Calculated properties

| Compound | Space group | System | Method | Result | observed |
|---|---|---|---|---|---|
| SnHgSeTe | #160 | - | DFT-LDA | lowest ω_opt(Γ) (< 0 if imaginary) 79.58 cm-1 | - |
| cubic BAs | F-43m | +1.5% biaxial strain in the (001) plane | DFT (PBEsol) | lowest ω_opt(Γ) (< 0 if imaginary) 678.6 cm-1; isotropic average of the lattice thermal conductivity tensor at 300 K 1129 W/mK; κ_L (⊥ c, 300 K) 1136 W/mK; lattice thermal conductivity κ_L along c at 300 K 1114 W/mK; direction-averaged lattice contribution to the thermal conductivity at 300 K with every element isotopically pure 1288 W/mK | unstrained BAs (F-43m): thermal conductivity = 1000 W/(m K), thermal conductivity = 1200 W/(m K) (300 K); unstrained BAs (zincblende, F-43m): thermal conductivity = 1300 W/(m K) (single crystal, 298 K) |